Compound  Space group  Case  Functional  Remark  Result  measured
TiNbC  P3m1  -  DFT (LDA)  -  mean density of states in a window of roughly ±0.2 eV centred on E_F 0.966 states/eV per atom; average electron speed at the Fermi level 2.629 10⁵ m/s  -
Ti  Fm-3m  +0.8% biaxial strain in the (111) plane  DFT-PBE  -  mean density of states in a window of roughly ±0.2 eV centred on E_F 1.748 states/eV per atom; average electron speed at the Fermi level 3.318 10⁵ m/s; direction-averaged Drude plasma frequency 5.665 eV; free-carrier plasma energy in the ab plane 5.678 eV; c-axis Drude plasma frequency 5.639 eV; ρ_0λ averaged over transport directions 5.596 10⁻¹⁶ Ω m²  unstrained Ti (P63/mmc): plasma energy 2.52 eV (Drude fit by eye to infrared optical constants)
CuIr  P6̄m2  -  DFT (LDA)  -  mean density of states in a window of roughly ±0.2 eV centred on E_F 1.125 states/eV per atom; Voigt–Reuss–Hill shear modulus 102.1 GPa; Young's modulus E in the Hill approximation 273.6 GPa; elastic constant C11 495.8 GPa; elastic constant C12 233.0 GPa; elastic constant C13 176.2 GPa  -
LiPd₂Sn  Fm3̄m  in the ScPd₂Sn lattice  DFT (LDA)  -  mean density of states in a window of roughly ±0.2 eV centred on E_F 0.434 states/eV per atom; average electron speed at the Fermi level 8.119 10⁵ m/s  -
Zr₂CB  P3̄m1  in the Zr₂CN lattice  DFT-PBEsol  -  mean density of states in a window of roughly ±0.2 eV centred on E_F 0.464 states/eV per atom; average electron speed at the Fermi level 4.473 10⁵ m/s; direction-averaged Drude plasma frequency 4.851 eV; free-carrier plasma energy in the ab plane 3.818 eV; c-axis Drude plasma frequency 6.438 eV; ρ_0λ averaged over transport directions 11.06 10⁻¹⁶ Ω m²  -
MnFeNi  Pmmm  (110) surface, 4.0 Å film  DFT (r2SCAN)  -  mean density of states in a window of roughly ±0.2 eV centred on E_F 0.779 states/eV per atom; electron spin polarization in an energy window around E_F -60.07 %; maximum site-projected spin moment 3.619 Bohr magnetons  -
Rb  Im3̄m  -  DFT (r2SCAN)  -  mean density of states in a window of roughly ±0.2 eV centred on E_F 0.830 states/eV per atom; average electron speed at the Fermi level 8.112 10⁵ m/s; Voigt–Reuss–Hill shear modulus 0.91 GPa; Young's modulus E in the Hill approximation 2.44 GPa; elastic constant C11 3.04 GPa; elastic constant C12 2.49 GPa  shear modulus 0.91 GPa (bcc), Young's modulus 2.4 GPa (bcc, 298 K), C11 3.42 GPa (6 K), C12 2.44 GPa (bcc)
CsCl-type PdCa  Pm-3m  -  DFT-PBEsol  -  mean density of states in a window of roughly ±0.2 eV centred on E_F 0.401 states/eV per atom; Voigt–Reuss–Hill shear modulus 20.95 GPa; Young's modulus E in the Hill approximation 56.58 GPa; elastic constant C11 78.93 GPa; elastic constant C12 55.01 GPa; elastic constant C44 30.48 GPa  -
CuAl3  Pm-3m  -  DFT-PBE  -  mean density of states in a window of roughly ±0.2 eV centred on E_F 0.358 states/eV per atom; average electron speed at the Fermi level 12.26 10⁵ m/s  -
beta-MgPd3  Pm-3m  on the lattice of TiPd3  DFT (r2SCAN)  -  mean density of states in a window of roughly ±0.2 eV centred on E_F 0.860 states/eV per atom; average electron speed at the Fermi level 3.382 10⁵ m/s; direction-averaged Drude plasma frequency 6.181 eV; ρ_0λ averaged over transport directions 8.093 10⁻¹⁶ Ω m²  -
sudburyite (PdSb)  -  -  DFT-PBEsol  -  mean density of states in a window of roughly ±0.2 eV centred on E_F 0.462 states/eV per atom; average electron speed at the Fermi level 7.593 10⁵ m/s; direction-averaged Drude plasma frequency 6.779 eV; free-carrier plasma energy in the ab plane 6.853 eV; c-axis Drude plasma frequency 6.630 eV; ρ_0λ averaged over transport directions 10.14 10⁻¹⁶ Ω m²  -
L12 ScAl₃  -  -  DFT-PBE  -  mean density of states in a window of roughly ±0.2 eV centred on E_F 0.329 states/eV per atom; average electron speed at the Fermi level 7.280 10⁵ m/s  -
D022 VAl₃  -  under 12 GPa pressure  DFT-PBEsol  doubtful  mean density of states in a window of roughly ±0.2 eV centred on E_F 0.179 states/eV per atom  -
NbVCN  P3m1  -  DFT-PBEsol  -  mean density of states in a window of roughly ±0.2 eV centred on E_F 0.649 states/eV per atom; average electron speed at the Fermi level 2.871 10⁵ m/s; Voigt–Reuss–Hill shear modulus 176.8 GPa; Young's modulus E in the Hill approximation 446.2 GPa; elastic constant C11 533.4 GPa; elastic constant C12 211.1 GPa  -
Heusler HfNi₂Sn  -  -  WC  -  mean density of states in a window of roughly ±0.2 eV centred on E_F 0.523 states/eV per atom; average electron speed at the Fermi level 4.020 10⁵ m/s  -
VNb₂CN₂  I4/mmm  -  DFT (r2SCAN)  -  mean density of states in a window of roughly ±0.2 eV centred on E_F 0.486 states/eV per atom; direction-averaged Drude plasma frequency 6.967 eV; free-carrier plasma energy in the ab plane 8.438 eV; c-axis Drude plasma frequency 1.789 eV; ρ_0λ averaged over transport directions 6.885 10⁻¹⁶ Ω m²; ρλ figure of merit for basal-plane transport 4.711 10⁻¹⁶ Ω m²  -
rock-salt SnAs  Fm-3m  -  AM05  -  mean density of states in a window of roughly ±0.2 eV centred on E_F 0.310 states/eV per atom; average electron speed at the Fermi level 15.12 10⁵ m/s; direction-averaged Drude plasma frequency 8.917 eV; ρ_0λ averaged over transport directions 9.251 10⁻¹⁶ Ω m²  -
NiAs-type SnCu  P6₃/mmc  -  vdW-DF-cx  -  mean density of states in a window of roughly ±0.2 eV centred on E_F 0.320 states/eV per atom; average electron speed at the Fermi level 11.41 10⁵ m/s  -
ZrGeSb  P4/nmm  -  DFT (r2SCAN)  -  mean density of states in a window of roughly ±0.2 eV centred on E_F 0.315 states/eV per atom; direction-averaged Drude plasma frequency 4.444 eV; free-carrier plasma energy in the ab plane 5.186 eV; c-axis Drude plasma frequency 2.337 eV; ρ_0λ averaged over transport directions 18.65 10⁻¹⁶ Ω m²; ρλ figure of merit for basal-plane transport 13.81 10⁻¹⁶ Ω m²  -
VN  P6₃mc  -  DFT-PBE  -  mean density of states in a window of roughly ±0.2 eV centred on E_F 0.474 states/eV per atom  -
Li₃Ga₂  R3̄m  -  DFT-PBEsol  -  mean density of states in a window of roughly ±0.2 eV centred on E_F 0.184 states/eV per atom; direction-averaged Drude plasma frequency 5.658 eV; free-carrier plasma energy in the ab plane 5.863 eV; c-axis Drude plasma frequency 5.225 eV; ρ_0λ averaged over transport directions 15.31 10⁻¹⁶ Ω m²; ρλ figure of merit for basal-plane transport 14.27 10⁻¹⁶ Ω m²  -
rock-salt TaC  -  -  PW91  -  mean density of states in a window of roughly ±0.2 eV centred on E_F 0.313 states/eV per atom; average electron speed at the Fermi level 9.606 10⁵ m/s; direction-averaged Drude plasma frequency 8.315 eV; ρ_0λ averaged over transport directions 6.888 10⁻¹⁶ Ω m²  plasma energy 7.9 eV (fit to optical phase data)
K  Im3̄m  -  DFT (r2SCAN)  -  mean density of states in a window of roughly ±0.2 eV centred on E_F 0.702 states/eV per atom; average electron speed at the Fermi level 8.991 10⁵ m/s  -
TiTaGe2  P4/mmm  -  LAK  -  mean density of states in a window of roughly ±0.2 eV centred on E_F 0.687 states/eV per atom  -